PtIn<sub>2</sub> (Fm-3m, No. 225); rVV10; mean atomic volume 23.4 Å^3/atom; vs expt.: volume = 21.37 Å³/atom (diffraction)
Cr<sub>2</sub>TiTe<sub>4</sub> (C2/m, No. 12); r2SCAN+rVV10; mean atomic volume 24.9 Å^3/atom
Tl<sub>2</sub>HgS<sub>4</sub> (I-42d, No. 122); r2SCAN+rVV10; mean atomic volume 26.9 Å^3/atom
Sc<sub>2</sub>NaCuO<sub>4</sub> (R-3m, No. 166), 2 + 2 superlattice; HSE06; mean atomic volume 13.5 Å^3/atom
Ti<sub>3</sub>Mn<sub>3</sub>IrRh<sub>2</sub>Sn<sub>3</sub> (Imm2, No. 44); PET-OMat-S (machine-learned potential); mean atomic volume 15.0 Å^3/atom
HgZn4S3Se2 (Imm2); r2SCAN+SOC; mean atomic volume 21.9 Å^3/atom
BaAg<sub>4</sub>Te<sub>3</sub> (P4/mmm, No. 123); r2SCAN+rVV10; mean atomic volume 27.1 Å^3/atom
Ti<sub>4</sub>CrAl<sub>3</sub> (P4/mmm, No. 123); r²SCAN; mean atomic volume 15.6 Å^3/atom
Sc<sub>6</sub>Mn<sub>3</sub>AlGa<sub>2</sub>C<sub>3</sub> (C2/m, No. 12), -2.4% uniaxial strain along [100]; r²SCAN; mean atomic volume 15.0 Å^3/atom
CoPdAu2In (P3m1), +1% uniaxial strain along [0001]; PBEsol; mean atomic volume 17.6 Å^3/atom
SrCaCuO<sub>3</sub> (C2/m, No. 12); r²SCAN; mean atomic volume 13.4 Å^3/atom
Re<sub>2</sub>Al<sub>2</sub>GeSi (Amm2, No. 38); r²SCAN; mean atomic volume 13.9 Å^3/atom
CaAs<sub>2</sub>O<sub>6</sub> (P-31m, No. 162); HSEsol; mean atomic volume 11.2 Å^3/atom
YIr4Ga6 (P-6m2); r²SCAN; mean atomic volume 16.4 Å^3/atom
enargite-type Cu<sub>3</sub>PS<sub>4</sub>, no spin; r²SCAN; mean atomic volume 17.1 Å^3/atom; vs expt.: Cu3PS4 (Pmn21): volume = 17.52 Å³/atom (diffraction)
B<sub>4</sub>AlN<sub>2</sub>As<sub>3</sub> (R3m, No. 160); HSE06; mean atomic volume 11.6 Å^3/atom